DFT results

When GdScF6 (space group Imma) is calculated with DFT-PBE, the volume is 24.0 Å³/atom.

When F6H3N (space group R-3) is calculated with r²SCAN+D4, the volume is 11.7 Å³/atom.

We ran DFT-PBEsol on ordered W0.5Mo0.5 (space group R3) ((10-10) in-plane biaxial strain of -2.4%) and found that its volume is 15.4 Å³/atom.

We ran r²SCAN+rVV10 on I6LuNa3 (space group C2) and found that its volume is 36.9 Å³/atom.

When CoB (space group Pm-3m) is calculated with DFT-PBEsol, the volume is 7.4 Å³/atom. When CoB (Pnma) is measured, the volume is 7.86 Å³/atom (diffraction).

When C2SiTi (space group P-4m2) is calculated with DFT-PBE, the volume is 11.8 Å³/atom.

We ran r²SCAN+rVV10 on Br2CoORb (space group Pbcm) and found that its volume is 25.4 Å³/atom.

We ran r²SCANh on BH6InK2 (space group P21/m) and found that its volume is 16.8 Å³/atom.